With r2SCAN, we obtain for LaNiO3 in Imma a density of states N(E) averaged over approximately EF ± 0.2 eV of 0.285 states/eV per atom.
Calculations on Fe₂BiO in P2₁/m, no. 11 with r2SCAN yield a formation energy from the elements of -0.38 eV atom⁻¹.
Calculations on the neutral V_Ag defect in RbAgHfTe₃ in Cmcm, no. 63 with r2SCAN+rVV10 yield a vacancy-induced change in total magnetic moment of 0.00 Bohr magnetons.
Calculations on C₄H₁₀N₁₂O₈ in C2/c, no. 15 with rVV10 yield a calculated Eg^dir of 3.129 eV.
Calculations on Cu₃As in Pm3̄n, no. 223 with PBEsol yield a volume of 12.8 Å³ per atom. Experiment gives Cu3As (P-3c1) a volume of 13.48 Å³/atom (diffraction).
With PET-OMat-S (machine-learned potential), we obtain for Mn₂B₂Si in Cmmm, no. 65 (ε_biax = -2.4% in the (001) plane, all other strains zero) a lowest zone-center optical phonon frequency (negative if imaginary) of 226.0 cm⁻¹.
Calculations on BeHg₇SSe₇ in P3m1, no. 156 with PET-MAD-S 1.6+D3(BJ) (machine-learned potential) yield an isotropic shear modulus μ (Hill approximation) of 12.82 GPa, a Young's modulus (Voigt–Reuss–Hill average) of 35.50 GPa, a second-order elastic constant C11 of 61.87 GPa, a second-order elastic constant C12 of 44.21 GPa, a second-order elastic constant C13 of 38.94 GPa and a second-order elastic constant C33 of 101.5 GPa.
Calculations on Sc₈P₄S₃ in C2/m, no. 12 with r2SCAN yield a 46 component of the elastic stiffness tensor in Voigt notation of 0.8 GPa.
Calculations on the HfCu₆Zn₂Al₂Si₂ (010) surface in Immm, no. 71 with r2SCAN (remark: on the HfZn2Si2 side of (010), next to Hf and Zn) yield an energy of dissociatively adsorbed NH₃ with adjacent fragments, using the r²SCAN functional of -1.59 eV.
With TM, we obtain for NbMoPd in P4/nmm a density of states N(E) averaged over approximately EF ± 0.2 eV of 0.675 states/eV per atom.
Calculations on BaRhGa₄ in Pmma, no. 51 with r2SCAN yield a 11 component of the elastic stiffness tensor in Voigt notation of 108 GPa, a 12 component of the elastic stiffness tensor in Voigt notation of 53.3 GPa, a 13 component of the elastic stiffness tensor in Voigt notation of 33.0 GPa, a 22 component of the elastic stiffness tensor in Voigt notation of 106 GPa, a 23 component of the elastic stiffness tensor in Voigt notation of 37.5 GPa and a 33 component of the elastic stiffness tensor in Voigt notation of 77.1 GPa.
Calculations on SrCaMgAsP in Cmc21 with r2SCAN with spin–orbit coupling yield a Seebeck coefficient S of the undoped material at 900 K of -350 μV K⁻¹.